Calculated properties

formula, space group, case, method, cell volume per atom [Å³ per atom], observed
tetragonal Pt2FePd5, #139, -, DFT (r2SCAN), 14.8, -
monoclinic Na3PtF7, #8, -, DFT (r2SCAN), 13.6, -
triclinic C8H5BrN4, #2, at a pressure of 3 GPa, HSE06+D3(BJ), 9.8, -
monoclinic CaLaFeTaO6, #7, -, r2SCAN+U, 12.6, -
monoclinic ordered Cd0.8Zn0.2S0.2Te0.2Se0.6, #5, +0.8% uniaxial strain parallel to [010], DFT (PBEsol), 27.2, -
orthorhombic La3TiN4, #31, -, DFT (r2SCAN), 18.7, -
HfNb2C2, Immm, -, DFT (r2SCAN), 13.9, -
monoclinic ordered YSi0.5Ge0.5, #12, 4:4 superlattice, DFT (r2SCAN), 22.2, -
Ni3InSn2, P6/mmm, -, SevenNet-l3i5 (machine-learned potential), 17.6, -
cubic CaAu4Bi, #216, -, DFT (r2SCAN), 21.3, -
MgTiNi4, F-43m, -, SevenNet-l3i5 (machine-learned potential), 12.6, -
Sr2SeF2, I4/mmm, -, DFT (r2SCAN), 20.6, -
CuAu-ordered CuInS2, P-4m2, -0.8% biaxial strain in the (001) plane, r2SCAN+D3(BJ), 20.8, unstrained CuInS2 (I-42d): volume = 21.22 Å³/atom (diffraction)
La2CuO4, Cmce, -1% biaxial strain in the (001) plane, DFT (PBEsol), 13.3, unstrained La2CuO4 (Cmce): volume = 13.58 Å³/atom (diffraction)
monoclinic Be2Si2P3Bi, #5, -, hybrid DFT (HSE06), 18.7, -
orthorhombic CmVS3, #62, -, DFT (r2SCAN), 18.9, -
TiPt8, I4/mmm, -, DFT (r2SCAN), 15.2, volume = 14.96 Å³/atom (diffraction)
monoclinic ordered Zr0.5Ti0.5S2, #12, -, DFT (LDA), 19.2, -
hexagonal LuScSe2, #187, 2:2 superlattice, DFT (PBEsol), 20.6, -
tetragonal Zr2VAg, #123, -, DFT (LDA), 18.0, -
tetragonal Cs2K2OBr2, #139, -, hybrid DFT (HSE06), 36.7, -
orthorhombic V2O5, #59, -, hybrid DFT (HSE06), 13.8, volume = 12.65 Å³/atom (diffraction)
monoclinic BaRhO3, #12, -, DFT (r2SCAN), 14.0, BaRhO3 (P63/mmc): volume = 13.78 Å³/atom (diffraction)
orthorhombic CsPbI3, #63, ε_biax = +0.8% in the (001) plane, DFT (r2SCAN), 47.5, "unstrained CsPbI3 (Pnma): volume = 47.46 Å³/atom (295 K, diffraction)"